Computed values

Task: estimate the r²SCAN result for rhombohedral Pd₄MgSc₂Y [R-3m].
Answer: plasma frequency 5.37 eV, rms Fermi velocity 5.91 ×10⁵ m/s, resistivity times mean free path 10.5 ×10⁻¹⁶ Ω m², lowest plasma frequency 5.32 eV, highest plasma frequency 5.47 eV and resistivity times mean free path along best axis 10.3 ×10⁻¹⁶ Ω m²

Q: What does r²SCAN give for orthorhombic CdP₂?
A: The static dielectric constant is 10.6.

Task: estimate the r²SCAN+rVV10 result for HgPuO2(TeO3)2 [C2/m].
Answer: volume 15.6 Å³ per atom

Task: estimate the r²SCAN result for plumboselite (Pb₃O₅Se) (remark: signs depend on the cell's orientation).
Answer: second-harmonic coefficient (d33) 9.11 pm/V, second-harmonic coefficient (d31) 3.59 pm/V and second-harmonic coefficient (d32) 2.42 pm/V

Task: estimate the r²SCAN result for tetragonal PdMgCeGe₂ [I-4m2].
Answer: computed band gap 0.00 eV

Q: What does r²SCAN give for orthorhombic ZrHf₂P [Cmcm]?
A: The permittivity at 633 nm (ε1) is 2.2 and the permittivity at 633 nm (ε2) is 23.

Task: estimate the r²SCAN+rVV10 result for monoclinic Sn₂Zn₂As₃P [C2] (calculated at 300 K).
Answer: lattice thermal conductivity 19 W/(m K), isotopically pure lattice thermal conductivity 19 W/(m K), lattice thermal conductivity in 100 nm grains 6.2 W/(m K), lattice thermal diffusivity 12 mm²/s, isochoric heat capacity 1.59 MJ/(m³ K) and heat capacity weighted anharmonic linewidth percent of frequency 1.1
In experiments on ZnSnP0.5As1.5 (alloy, I-42d), the thermal conductivity is 2.8 W/(m K) (300 K, flash thermal diffusivity).

Task: estimate the MACE-MPA-0 (machine-learned potential) result for triclinic WSeTe [P1] (remark: doubtful: it includes the strain energy of another functional's geometry).
Answer: formation energy -0.30 eV per atom